Q: What does r2SCAN+rVV10 give for Sc2Te3 (space group R-3c)?
A: The electron mass (in the ab plane) is 0.78 m_e and the electron mass (along c) is 2.1 m_e.

Task: estimate the HSE06+SOC result for p-type transport in 21R-SiC.
Answer: Seebeck coefficient at 600 K (doping 1e+20 per cm³) 290 μV/K and Seebeck coefficient at 600 K (doping 1e+21 per cm³) 117 μV/K

Task: estimate the HSE06 hybrid DFT result for Y4RuIr2 (space group R-3m).
Answer: calculated band gap 0.00 eV

Task: estimate the r2SCAN meta-GGA result for the phosphorus-silicon pair (P_Si–Si_N) in beta-Si₃N₄ (remark: some electrons of P_Si–Si_N(-4) may be the host's own; P_Si–Si_N(-4) may not be converged; P_Si–Si_N can rearrange into a lower defect; the host may rearrange around P_Si–Si_N(-4); some electrons of P_Si(-3) may be the host's own).
Answer: binding energy (positive if they attract) (P_Si(-3) + Si_N(-1) → P_Si–Si_N(-4)) 2.72 eV

Q: What does r2SCAN+rVV10 give for La₆P₃SeS₂ (space group C2/m)?
A: The mean Bader basin volume (La) is 22.6 Å³, the mean Bader basin volume (P) is 31.8 Å³, the mean Bader basin volume (Se) is 32.6 Å³ and the mean Bader basin volume (S) is 29.9 Å³.

Q: What does r2SCAN+SOC give for Ti₂PtGa₃ (space group P6₃/mmc)?
A: The orbital moments (spins along a, Ti) is -0.008 μB and the orbital moments (spins along [120], Ti) is -0.004 μB.

Task: estimate the r2SCAN+rVV10 result for Bi₃SbS₆ (space group P2₁/m).
Answer: gap slope with pressure 20.5 meV/GPa, calculated gap slope with log volume -0.66 eV, calculated least direct gap slope with log volume -0.11 eV and hydrostatic bulk modulus 32.4 GPa

Task: estimate the r2SCAN meta-GGA result for Hf (space group P6₃/mmc).
Answer: permittivity at 633 nm (ε1) -4.7 and permittivity at 633 nm (ε2) 14

Q: What does r2SCAN+rVV10 give for amorphous As₁₃Te₆₃Se₂₄ (remark: a learned potential made the glass)?
A: The density is 5.34 g/cm³.

Task: estimate the HSE06 hybrid DFT result for Sn on Bi's site in BiVO4 (space group Pbcn).
Answer: transition level above valence band (+1/-1) 2.30 eV and transition level below conduction band (+1/-1) 1.43 eV

Q: What does r2SCAN meta-GGA give for antifluorite Be₂B?
A: The interband ε2 (3 eV) is 0.10 and the interband ε2 (5 eV) is 0.07.

Q: What does r2SCAN meta-GGA give for Sc₁₀Bi₃Sb₃ (space group P6̄2m)?
A: The states at Fermi level with spin-orbit coupling is 0.60 per eV per atom.

Q: What does HSE06 hybrid DFT give for La₂YScSb₄ (space group P2/m)?
A: The calculated band gap is 0.00 eV.

Q: What does r2SCAN+rVV10 with HSE06 band edges give for a vacancy on the titanium sublattice in Ba₄TiSb₄ (space group P4₂/nmc) (remark: further charges may be stable)?
A: The zero phonon line (hole capture at charge -2) is 0.56 eV, the relaxation energy (hole capture at charge -2) is 0.29 eV, the mean phonon energy (hole capture at charge -2) is 7 meV, the lower bound on the Huang Rhys factor (hole capture at charge -2) is 39.3 and the classical barrier to nonradiative capture (hole capture at charge -2) is 0.06 eV.

Q: What does r2SCAN meta-GGA give for Ti2Ni-type Hf₂Rh?
A: The states at the Fermi level per eV per atom of its element (Hf 5d) is 0.79 and the states at the Fermi level per eV per atom of its element (Rh 4d) is 0.33.

Q: What does r2SCAN+rVV10 give for the 119Sn Mössbauer spectrum of CsGaSnTe3 (space group Cmcm)?
A: The isomer shift against CaSnO3 or SnO2 (Sn) is 3.55 mm/s, the quadrupole splitting (Sn) is 0.13 mm/s, the field gradient Vzz (Sn) is -1.50 ×10²¹ V/m² and the field gradient's asymmetry (Sn) is 0.68.

Task: estimate the r2SCAN+rVV10 result for F-43m InP(110) on F-43m CdTe(110).
Answer: work of separation 0.495 J/m², shortest distance across 2.49 Å and interface dipole 0.156 eV

Q: What does r2SCAN+rVV10 give for Ca₂CuO₂I₂ (space group I4/mmm)?
A: The nearest neighbours (Cu–O) is 1.95 Å, the nearest neighbours (Ca–O) is 2.48 Å and the nearest neighbours (Cu–I) is 3.21 Å.

When BN (F-43m) is measured, the electronic permittivity is 4.46.
Q: What does GGA-PBE give for BN (space group F4̄3m)?
A: The electronic permittivity is 4.61.

Task: estimate the r2SCAN meta-GGA result for LaY₂Cu₄Ga₂ (space group C2/m).
Answer: unscreened plasma energy of free electrons 3.64 eV, least unscreened plasma energy over polarisations 2.87 eV, lowest plasmon 12.92 eV, plasmonic quality −ε1/ε2 at 633 nm 0.75, sunlight absorbed by an opaque piece 36 % and daylight through a 10 nm film 36 %

Q: What does HSE06 hybrid DFT give for CaCu₃Ni₄O₁₂ (space group Im3̄)?
A: The calculated band gap is 0.00 eV.

Q: What does r2SCAN meta-GGA give for the 119Sn Mössbauer spectrum of HfTiSn (space group P63/mmc)?
A: The isomer shift against CaSnO3 or SnO2 (Sn) is 1.53 mm/s, the quadrupole splitting (Sn) is -0.51 mm/s, the field gradient Vzz (Sn) is 6.14 ×10²¹ V/m² and the field gradient's asymmetry (Sn) is 0.00.

Q: What does r2SCAN+U give for K₂MnO₄ (space group Pnma)?
A: The bulk over shear modulus is 2.24, the longitudinal sound speed is 4.16 km/s, the transverse sound speed is 2.20 km/s, the mean sound speed is 2.46 km/s, the Debye temperature is 289 K and the minimum lattice thermal conductivity is 0.74 W/(m K).

Task: estimate the r2SCAN meta-GGA result for Ti₃V₂Mo₃ (space group Immm).
Answer: mean Bader charge (Ti) 1.06 e, mean Bader charge (V) 0.25 e and mean Bader charge (Mo) -1.23 e